First-principles data

| formula | symmetry | case | expt. | functional | entropy at 298.15 K [J/(mol K)] |
|---|---|---|---|---|---|
| AlB2-type titanium diboride (TiB2) | No. 191 | at 2.5 GPa | TiB2 (P6/mmm) at ambient pressure: standard entropy 28.5 J/(mol K) (298.15 K) | PET-OMAD-S (machine-learned potential) | 27.360 |
| wurtzite gallium(III) phosphide (GaP) | - | - | GaP (F-43m): standard entropy 50.5 J/(mol K) (298.15 K, adiabatic calorimetry) | PBEsol | 52.86 |